Y6GeC2Se3 in C2/m was studied in DFT-r2SCAN, where its E_f equals -1.44 eV/atom. Hf3PtC in Cmcm was studied in DFT-r2SCAN, where its average volume per atom equals 17.0 Å3/atom. Within DFT-PBEsol, BaMg3 in P6_3/mmc (remark: without LO-TO splitting) is found to have an ω_max(Γ) of 196 1/cm. MgPdPt4As in P4/mmm was studied in DFT-r2SCAN, where its bulk modulus K equals 191 GPa. Ga2S2Te in I4_1md was studied in SG4, where its bulk modulus K equals 26 GPa. R-3m RbDyO2(10-14) on I-42d CuGaSe2(101) was studied in r2SCAN+rVV10, where its work of separation W_sep equals 0.558 J/m^2, its shortest interatomic distance across the interface equals 1.80 Å and its interface dipole equals -1.89 eV. Within DFT-r2SCAN, TiAu9 in C2/m is found to have an unscreened intraband plasma energy of 3.81 eV, a minimum unscreened plasma energy over polarizations of 3.33 eV, a plasmonic FOM (−Re ε/Im ε) at 633 nm of 0.50, a solar absorptance αs (opaque) of 34 %, a T_lum (film thickness 10 nm) of 18 % and a spectral width of the hyperbolic regime of 0.00 eV. Within DFT-PBEsol, β-Ti is found to have an average volume per atom of 16.5 Å3/atom. In experiments on Ti (Im-3m), the volume is 17.68 Å³/atom (298 K, diffraction). Mobile holes (h⁺) in laurionite-type Pb(OH)Br was studied in r2SCAN + spin-orbit coupling, where its Seebeck coefficient (1e+18 cm⁻³ doping, 300 K) equals 640 μV/K, its Seebeck coefficient (1e+19 cm⁻³ doping, 300 K) equals 442 μV/K, its Seebeck coefficient (1e+20 cm⁻³ doping, 300 K) equals 248 μV/K and its Seebeck coefficient (1e+21 cm⁻³ doping, 300 K) equals 81 μV/K. Zn3MnSe4 in I-42m was studied in DFT-r2SCAN, where its valence-band separation Ev1 − Ev2 within the VBM spin channel equals 0.02 eV. Within DFT-PBEsol, ordered Ge0.5Si0.5S2 in I-4 is found to have a Hill-averaged shear modulus GH of 16.71 GPa, a Hill-averaged Young's modulus of 40.72 GPa, a stiffness matrix element C11 of 47.48 GPa, a stiffness matrix element C12 of -2.35 GPa and a stiffness matrix element C13 of 24.50 GPa. HoZn5 in P6_3/mmc was studied in DFT-r2SCAN, where its 5d-projected electron count per Ho site in the occupied bands equals 3.0, its centre of gravity of the occupied Ho 5d states with respect to the Fermi energy equals -2.18 eV, its 3d-projected electron count per Zn site in the occupied bands equals 10 and its centre of gravity of the occupied Zn 3d states with respect to the Fermi energy equals -7.68 eV.